DFT results

At the r2SCAN level, Ti<sub>8</sub>CN<sub>4</sub> [P-4m2] shows a cell volume per atom of 11.7 Å³/atom.
At the LDA level, Cs3TaS4 [I-42m] shows a cell volume per atom of 41.4 Å³/atom. When Cs3TaS4 (Pnma) is measured, the volume is 35.46 Å³/atom (153 K, diffraction).
At the PBEsol level, Zr<sub>2</sub>CoRh [P4/mmm] shows a cell volume per atom of 16.3 Å³/atom.
At the MACE-MPA-0+D3(BJ) (machine-learned potential) level, H2InCl5 [P1] shows a cell volume per atom of 26.1 Å³/atom.
According to GFN1-xTB (tight binding), WSi<sub>3</sub>C<sub>4</sub> [Amm2] has a cell volume per atom of 12.0 Å³/atom.
At the HSE06+D3(BJ) level, BiSb<sub>3</sub>Te<sub>6</sub> [Pm] shows a cell volume per atom of 30.9 Å³/atom.
At the r2SCAN+rVV10 level, La<sub>2</sub>N [R-3m] shows a cell volume per atom of 26.1 Å³/atom.
At the HSEsol level, InSn<sub>2</sub>I<sub>5</sub> [I4/mcm] shows a cell volume per atom of 35.4 Å³/atom.
According to r2SCAN+rVV10, a random mixed crystal of Hg<sub>0.25</sub>Mn<sub>0.75</sub>Se [F-43m] has a cell volume per atom of 25.6 Å³/atom.
At the r2SCAN level, B2 RuAl [Pm-3m] shows a cell volume per atom of 13.3 Å³/atom. Experimentally, it has a volume of 13.39 Å³/atom (diffraction).
At the PET-OMat-S (machine-learned potential) level, AgCu<sub>2</sub>Ti [I-4m2] shows a cell volume per atom of 14.5 Å³/atom.
According to PET-OMat-S (machine-learned potential), SrAgIn<sub>2</sub>Sn [I4mm] has a cell volume per atom of 27.9 Å³/atom.
According to r2SCAN+SOC, TaSiGe [P3<sub>1</sub>12] (-1.6% strain applied along the [0001] axis) has a cell volume per atom of 15.0 Å³/atom.
According to r2SCAN+rVV10, CsInNpBr<sub>6</sub> [P312] has a cell volume per atom of 42.5 Å³/atom.
At the r2SCAN level, Ti<sub>4</sub>Ta<sub>4</sub>Nb<sub>3</sub> [C2/m] shows a cell volume per atom of 17.7 Å³/atom.
According to r2SCAN+rVV10, TiGeO4 [P-421m] has a cell volume per atom of 9.8 Å³/atom.